## yttrium scandate (YScO3) in R3c
r2SCANh results
volume: 12.8 Å³/atom

## Cd3Zn2S4Se in R3m, -1.5% uniaxial strain along [11-20]
HSE06 results
volume: 23.7 Å³/atom

## CrB-type GeY in Cmcm
PBEsol results
volume: 22.0 Å³/atom

## O9V4 in C2/m
r2SCAN+U results
volume: 13.5 Å³/atom
measured: O9V4 (Pnma): volume 11.76 Å³/atom (diffraction)

## Ga3Zr in I4/mmm
r2SCAN results
volume: 17.2 Å³/atom
measured: volume 17.21 Å³/atom (diffraction)

## boron (B) in C2/m, no spin
r2SCAN results
volume: 7.3 Å³/atom
measured: B (R-3m): volume 7.87 Å³/atom (diffraction)

## Ag2GeHgS3Te in Cm, +1.5% biaxial strain in the (001) plane
PBEsol results
volume: 24.4 Å³/atom

## AlInSb2 in P3m1, -1.5% biaxial strain in the (0001) plane
N12 results
volume: 30.8 Å³/atom

## NaAcSe2 in R-3m
PBE0 results
volume: 30.6 Å³/atom

## Eu2LuNbO6 in P21/c
r2SCAN results
volume: 13.6 Å³/atom

## yttrium chromium borate (YCr3(BO3)4) in R32
r2SCAN+U results
volume: 9.7 Å³/atom

## 4H hexagonal silver, +1.2% uniaxial strain along [11-20]
TM results
volume: 16.9 Å³/atom
measured: unstrained Ag (P63/mmc): volume 18.04 Å³/atom (diffraction)

## Ag3Ca in P63/mmc
r2SCAN results
volume: 20.8 Å³/atom

## La15MoO16S8Se4 in Pmm2
r2SCANh results
volume: 20.5 Å³/atom

## Ca2O8Ru3 in C2/m
r2SCAN results
volume: 12.8 Å³/atom

## AlHg2I4In in P1, +1.5% biaxial strain in the (001) plane
HSE06 results
volume: 45.2 Å³/atom

## BiLiO2 in P4/nmm
rev-vdW-DF2 results
volume: 14.0 Å³/atom
measured: BiLiO2 (Ibam): volume 14.51 Å³/atom (diffraction)

## InOSc3 in Pm-3m, +1% uniaxial strain along [111]
LAK results
volume: 18.4 Å³/atom

## 3R-Ta2CS2 in R-3m
HSE06+D3(BJ) results
volume: 15.0 Å³/atom

## HgY in Pm-3m
r2SCAN results
volume: 25.4 Å³/atom
measured: volume 24.92 Å³/atom (diffraction)

## Ag2CaS2Se2Si in C2
HSE06 results
volume: 23.3 Å³/atom

## YV2Pd9 in P4/mmm
r2SCAN results
volume: 15.4 Å³/atom

## Y3N2S in P63/mmc
r2SCAN results
volume: 16.8 Å³/atom

## BiCa2I in R-3m, P2/m order with 50% unlike pairs
MACE-MPA-0 (machine-learned potential) results
volume: 37.3 Å³/atom